Calculated properties

| Formula | Space group | Case | Theory | Volume per atom [Å³ per atom] | experiment |
|---|---|---|---|---|---|
| MgYAuGa | F-43m | -1% uniaxial strain along [110] | MACE-MPA-0 (machine-learned potential) | 20.6 | - |
| CuCdGaS₃ | Cm, No. 8 | - | r²SCAN | 20.7 | - |
| Cs₅AuSOSe | P4mm, No. 99 | - | GGA-PBEsol | 42.1 | - |
| C₇H₁₁NO₅ | P1̄, No. 2 | -2% [010] uniaxial strain | SevenNet-l3i5+D3(BJ) (machine-learned potential) | 8.4 | unstrained C7H11NO5 (P-1): volume 9.05 Å³/atom (295 K, diffraction) |
| ZrNi₅ | Cmmm, No. 65 | -0.8% [010] uniaxial strain | r2SCAN+SOC | 12.0 | - |
| 2-MnP₄ | - | - | HSE06+D3 | 13.7 | volume 14.61 Å³/atom (diffraction) |
| HfRh₄Ag₂Si | P4/mmm, No. 123 | - | optB88-vdW | 15.3 | - |
| Sc₃Zn | I4/mmm, No. 139 | - | OFR2 | 20.9 | - |
| zinc-blende GaP | F-43m | - | r2SCANh | 20.2 | volume 20.24 Å³/atom (diffraction) |
| Mg₆IrPt₅ | P2/m, No. 10 | - | r²SCAN | 15.3 | - |
| K₄HClBr₂ | P2/m, No. 10 | ε_biax = +1.5% in the (001) plane | PET-MAD-S 1.6 (machine-learned potential) | 32.4 | - |
| Cd₂HfSnO₆ | R3, No. 146 | - | HSE | 12.6 | - |